Calculated properties

r2SCAN+U run on Mg3CdV4F16 (Immm) finished: density ρ = 3.93 g/cm³, formation energy with respect to competing phases = 20 meV per atom
r²SCAN run on tetragonal Er2Be2GeO7 (P-42_1m, #113) finished: average volume per atom = 10.6 Å³ per atom; vs expt.: volume = 10.86 Å³/atom (diffraction)